* FrCuF4 (P4/mbm): r2SCAN calculated least direct gap 1.66 eV, calculated band gap with spin-orbit coupling 1.52 eV, calculated least direct gap with spin-orbit coupling 1.64 eV
* PaI3Cl (C2/m): HSE06 calculated least direct gap 2.89 eV
* LiAg2SbSeS3 (Pc): HSE06 calculated least direct gap 1.75 eV
* C18H12N2O2 (P-1): HSE06 calculated least direct gap 1.81 eV, calculated band gap with spin-orbit coupling 1.81 eV; vs observed: C18H12N2O2 (P-1): optical gap = 2.1 eV (film, UV-Vis absorption onset)
* CaLa2Te4 (P2/m): r2SCAN+rVV10 calculated least direct gap 1.10 eV, calculated band gap with spin-orbit coupling 0.88 eV
* ordered Ge0.125Si0.875 (P-43m): HSE06 calculated least direct gap 0.94 eV, calculated band gap with spin-orbit coupling 0.91 eV
* NiSnSbO6 (C2/c): HSE06 calculated least direct gap 1.69 eV, calculated band gap with spin-orbit coupling 1.54 eV
* TlVO(SO4)2 (P212121): HSE06 calculated least direct gap 2.96 eV, calculated band gap with spin-orbit coupling 2.72 eV, calculated least direct gap with spin-orbit coupling 2.95 eV
* Nb2S5 (P321): HSE06 calculated least direct gap 1.84 eV
* Lu6IrO12 (R-3): HSE06 calculated least direct gap 2.00 eV
* Na2YGaCl6 (R3): HSE06 calculated least direct gap 4.97 eV, calculated band gap with spin-orbit coupling 4.83 eV
* NpOBr (R-3m): HSE06 calculated least direct gap 2.33 eV
* Li8CrS6 (P63cm): HSE06 calculated least direct gap 2.32 eV
* Cs3SbO3(O2) (P212121), NSP calculation: r2SCAN calculated least direct gap 3.49 eV
* Mn2VO5 (C2/c): HSE06 calculated least direct gap 1.96 eV
* Ba2CuTeO6 (I4/mmm): r2SCANh calculated least direct gap 2.66 eV, density 6.91 g/cm³, energy above competing phases -19 meV/atom